First-principles data

Task: estimate the BLYP result for cubic double perovskite Ba2MgWO6 (remark: of the electrons alone, at long wavelengths).
Answer: optical index n 2.09 and optical anisotropy Δn 0.000

Q: What does hybrid DFT (HSE06) give for BaSb2Se4 (Cmcm)?
A: The computed energy gap is 0.41 eV.

Q: What does r²SCAN+rVV10 give for C10H8Br2CdN2 (Pban)?
A: The mean atomic volume is 12.3 Å3/atom.
Experiment gives C10H8Br2CdN2 (Pban) a volume of 12.46 Å³/atom (120 K, diffraction).

Task: estimate the DFT (r2SCAN) result for sulvanite-type Cu3VTe4 (P-43m).
Answer: B0 34 GPa

Task: estimate the SevenNet-l3i5 (machine-learned potential) result for Ag3LuBr6 (R3).
Answer: single-crystal elastic constant C44 2.83 GPa, νH 0.438, longitudinal wave speed cL in a polycrystal 2.674 km s⁻¹, speed of sound (shear waves, polycrystal) 0.887 km s⁻¹ and Debye temperature from elastic constants 97.57 K

Task: estimate the MS2 result for rhombohedral LaAlO3 (R-3c).
Answer: mean atomic volume 10.8 Å3/atom
Measurements on LaAlO3 (R-3c) find a volume of 10.85 Å³/atom (diffraction).

Q: What does r²SCAN+D3(BJ) give for a 2D sheet of W2ReS5Se (Cm) (layer number N = 1)?
A: The cleaving energy is 0.47 J/m².

Q: What does DFT (LDA) give for HfSn2Te6 (P-3m1) ((0001) in-plane biaxial strain of +2%)?
A: The computed energy gap is 0.00 eV.

Q: What does r²SCAN+U, scaled to measurement give for AgZn2AlS4 (I-42m)?
A: The Mn²⁺ emission energy (r2SCAN+U) is 2.09 eV.

Task: estimate the r²SCAN with spin–orbit coupling result for CuIn2AsTe2 (I-4m2) (remark: The undoped crystal's own electrons and holes change the coefficient by 10 μV/K or more up to 10¹⁹ per cm³ at 300 K, up to 10¹⁹ at 600 K and up to 10²⁰ at 900 K, and the second set's often at heavier doping and lower temperature too. Those values, of which some even have their sign reversed, hang on the gap, and on giving electrons and holes the same relaxation time. r2SCAN usually makes a gap too narrow. HSE06 gives these bands a gap of 0.44 eV).
Answer: S (undoped, 600 K) -75 uV/K and S (undoped, 900 K) -88 uV/K

Task: estimate the DFT (r2SCAN) result for Ca2ScTcO6 (P21/c).
Answer: mean atomic volume 11.9 Å3/atom

Q: What does r²SCAN+U give for Mo2O3 (R-3c)?
A: The ρ is 6.62 g/cm^3 and the energy above the lowest-energy combination of other phases is -79 meV/atom.

Task: estimate the r²SCAN+D3(BJ) result for Ta2GeSeTe (P3m1).
Answer: mean atomic volume 22.2 Å3/atom

Task: estimate the DFT (r2SCAN) result for Ti2P (P-62m).
Answer: temperature coefficient of resistivity at room temperature 0.39 % per K, ρ(77 K) 15 μΩ-cm, 8 nm wire resistivity at room temperature along the best of three axes 160 μΩ-cm, 300 K current-weighted mean free path of conduction electrons 2.0 nm, Drude relaxation time at room temperature 6.5 fs and electronic part of the thermal conductivity at room temperature derived from the electrical resistivity via the W–F law 5.0 W/m-K

Task: estimate the r²SCAN+rVV10 result for Cu2AsTe4 (P-42m).
Answer: average interband ε₂ between 800 and 2500 nm 21

Task: estimate the DFT (r2SCAN) result for Sr2MgAu2Zn (Ibam).
Answer: mean atomic volume 25.6 Å3/atom

Q: What does DFT (r2SCAN) give for Heusler Ni2MnGe (Fm-3m)?
A: The electronic DOS at the Fermi energy is 0.52 per eV per atom.

Q: What does r²SCAN+rVV10 give for Sb4(P2Se6)3 (P21/c)?
A: The formation energy per atom is -0.18 eV/atom.

Q: What does hybrid DFT (HSE06) give for the (10-12) surface of SrMg2P2 (P-3m1) (ending in half a plane of Sr over Mg, from the bulk band edges)?
A: The surface ionisation energy is 3.68 eV.

Q: What does r²SCAN+rVV10 give for TiGeTe6 (C2/m) (at 300 kelvin)?
A: The lattice thermal conductivity along the a axis within a single 100 nm grain is 0.31 W/m-K, the b-axis κph within one 100 nm crystallite is 3.0 W/m-K and the κL along c in a single 100 nm grain is 0.46 W/m-K.

Task: estimate the DFT (LDA) result for KNaCuAs (Ama2).
Answer: mean atomic volume 22.8 Å3/atom

Q: What does r²SCAN+U give for TlMnCl3 (Pnma)?
A: The formation energy per atom is -1.48 eV/atom.

Q: What does DFT (r2SCAN) give for ScZrSi (P31m)?
A: The lattice parameter a is 7.358 Å and the unit-cell parameter c is 3.769 Å.

Task: estimate the DFT (r2SCAN) result for Sc3PtIn2 (Cmmm).
Answer: ε1 at 633 nm 1.6 and imaginary part of the dielectric function at 633 nm 18